Calculated properties

compound	space group	case	method	remark	result	measured
NiCl6F2	C2/m, no. 12	-	r2SCAN+U+rVV10	-	nearest neighbours (Ni–F) 1.94 Å; nearest neighbours (Cl–Cl) 2.00 Å; nearest neighbours (Ni–Cl) 2.45 Å	-
Fm-3m GeTe(100) on P63/mmc WSe2(0001), fit 2	-	-	r2SCAN+rVV10 with HSE06 band edges	-	valence offset (film less substrate) 0.795 eV; conduction offset (film less substrate) -0.339 eV	-
RbCdGeAs2	P-1	-	r2SCAN+rVV10	-	volume 27 Å³/atom	volume 27.30 Å³/atom (173 K, diffraction)
Cs6Au3I2Br	C2/m, no. 12	-	r2SCAN+rVV10	-	electrons per atom (filled shells, Cs 5p) 6.0; band centre from the valence band top (filled shells, Cs 5p) -7.34 eV; electrons per atom (filled shells, Au 5d) 10; band centre from the valence band top (filled shells, Au 5d) -1.07 eV; electrons per atom (filled shells, I 5p) 5.7; band centre from the valence band top (filled shells, I 5p) -0.88 eV	-
Cu3SiTe4(102)	I-42m, no. 121	-	r²SCAN	on (102), with the saddle 0.38 eV below the gas	barrier to splitting gaseous NH3 in r2SCAN 0.00 eV	-
Fe14AlPb	Cmmm, no. 65	-	r²SCAN	-	formation energy 0.1 eV/atom	-
Gd2W4O15	P21/c	(001) surface, ending in O over Gd and O	r²SCAN	-	empty surface states below conduction bottom 0.61 eV; tensile surface stress averaged over directions -0.3 N/m	-
rhombohedral acetamide (C2H5NO)	-	-	r2SCAN+rVV10	-	electrons per atom (filled shells, N 2p) 4.1; band centre from the valence band top (filled shells, N 2p) -4.60 eV	-
C6H8Cl4N4Pd	P2_1/c, no. 14	-	r2SCAN+rVV10	-	distance to the next valence band 0.00 eV	-
LaPtSnSi	Cmcm, no. 63	on the lattice of LaPtGeSi	BEEF-vdW	-	density of states within about 0.2 eV of the Fermi level 0.373 states/eV per atom	-
calcium pyrotantalate	Cmcm, no. 63	-	r²SCAN	has imaginary modes; without LO-TO splitting	highest zone-center phonon frequency 909 cm-1	-
Rb2KPuBr6	P2_1/c, no. 14	-	HSE	-	calculated least direct gap 3.59 eV	-